Computed values

[r2SCAN, Reuss's bound at 300 K] CdSrSbH [P4/nmm]: r2SCAN Reuss-averaged bulk modulus at room temperature = 33 GPa
[PET-OMAD-S (machine-learned potential)] Al3N2P [P3m1]: mean atomic volume = 13 Å³/atom
[r2SCAN] wurtzite-derived BeSiN2: calculated density = 3.24 g/cm3, cohesive energy per atom = 5.91 eV/atom [experiment: density 3.24 g/cm³ (298 K, X-ray)]
[PET-OMat-S (machine-learned potential)] Mn4H5 [P-42m]: lowest optical phonon frequency at Γ (imaginary shown as negative) = 120.1 cm^-1
[r2SCAN] LuNbO4 [P2/c]: calculated density = 7.80 g/cm3, formation energy with respect to competing phases = 5 meV/atom, cohesive energy per atom = 7.11 eV/atom
[the Bethe-Salpeter equation (on r2SCAN's bands, from G0W0's gap)] RbH2PO3 [P1], gap: G0W0: calculated first bright exciton energy (based on the G0W0 gap) = 7.36 eV
[PBEsol] Mo2AsN [P-6m2]: bulk modulus B0 = 265 GPa
[HSE06] SnAuRbTe3 [P4cc]: calculated smallest direct gap = 1.51 eV
[PBEsol] InAlSb2 [P-4m2]: mean atomic volume = 32 Å³/atom
[r2SCAN] Ga4Na9 [Cmcm], +3% biaxial strain in the (001) plane, other dimensions held: calculated band gap = 0.0 eV
[r2SCAN] AcLaC4 [C2/m]: formation energy per atom = -0.3 eV/atom
[r2SCAN+rVV10] AuVTi2 [P42/mmc]: calculated density = 9.08 g/cm3, formation energy with respect to competing phases = -3 meV/atom, cohesive energy per atom = 4.97 eV/atom, total density of states (TDOS) at EF = 0.70 per eV per atom
[HSE06@PBE] CaBe2P2 [P-3m1]: calculated band gap = 1.5 eV
[r2SCAN] CuPt2Mn [P4/mmm]: calculated density = 15.02 g/cm3, formation energy with respect to competing phases = 19 meV/atom, cohesive energy per atom = 5.09 eV/atom, total density of states (TDOS) at EF = 0.34 per eV per atom
[GW (G₀W₀@PBE)] Al2AsSb [P-4m2], +2.4% uniaxial strain along [001], other dimensions held: calculated smallest direct gap = 1.288 eV
[r2SCAN+rVV10] CdI2-type HfTe2: calculated density = 7.78 g/cm3, formation energy with respect to competing phases = -125 meV/atom, cohesive energy per atom = 4.88 eV/atom, total density of states (TDOS) at EF = 0.12 per eV per atom
[r2SCAN] Ca3SbN [Pm-3m]: static k value = 23
[PBE] RuPu3 [Pnma]: maximum local magnetic moment = 4.92 μ_B, volume magnetization μ0M = 1.96 T, absolute spin polarisation at the Fermi level = 83 %, E(lowest non-FM order) − E(FM) = 1 meV per magnetic atom
[PBEsol, Reuss's bound at 300 K] AlHfAu2 [Fm-3m]: PBEsol Reuss bulk modulus KR at room temperature = 151 GPa
[HSE06@PBE] TlBiTeSe [C2/m]: calculated band gap = 0.5 eV
[r2SCAN] Li2MgZrO4 [Imm2]: calculated density = 4.04 g/cm3, cohesive energy per atom = 5.69 eV/atom
[r2SCAN+rVV10] AcTeSe [P4/nmm]: formation energy with respect to competing phases = 4 meV/atom, total density of states (TDOS) at EF = 0.17 per eV per atom
[revPBE] zinc-blende GaP [F-43m]: calculated band gap = 1.5 eV [experiment: band gap 2.24 eV (p-type)]
[r2SCAN, with a core hole] ScNi4Ga [F-43m], element: Ni: mean Ni 2p3/2 core-level binding energy from core-hole calculations = 852.42 eV, range of Ni 2p3/2 core-level binding energies across sites = 0.00 eV
[r2SCAN] NbPt [Pmma]: magnetic moment per atom = 0.0 μ_B/atom
[HSE06] YBa2AsO6 [Fm-3m]: calculated band gap = 5.4 eV
[PBE] GdScO3 [P3m1]: calculated density = 6.394 g/cm3, mean NN distance = 2.179 Å, a = 3.585 Å, unit-cell edge length c = 5.836 Å, average nearest-neighbor distance at the 6-coordinate Gd site = 2.342 Å [experiment: GdScO3 (perovskite, Pnma): density 6.638 g/cm³ (from unit-cell volume)]
[HSE06] HfCuCsSe3 [Cmcm]: calculated band gap = 1.1 eV [experiment: band gap 1.2 eV (powder, diffuse reflectance)]
[PBEsol] AlLaGe [I41md], +1.2% biaxial strain in the (001) plane (remark: doubtful): DOS near EF (about ±0.2 eV) = 0.218 states/eV per atom
[vdW-DF3-opt2] GeSbAsTe [R3m]: calculated density = 6.13 g/cm3, formation energy with respect to competing phases = 28 meV/atom, total density of states (TDOS) at EF = 0.06 per eV per atom
[PBE] IrRu [P4/mmm], on the lattice of NbIr: lowest optical phonon frequency at Γ (imaginary shown as negative) = 78.80 cm^-1
[HSE (33% exact exchange) defect energies in mass action] CuI, doped with 10^15.1 cm⁻³ Li, grown at 280 °C with anion share 0.86: log10 of the p-type carrier density in 1/cm³ = 20.36, log10 of the compensating charge density in e/cm³ = 12.33, log₁₀ of the solubility C_sol in cm⁻³ = 20.55, supersaturation in energy terms = -0.598 eV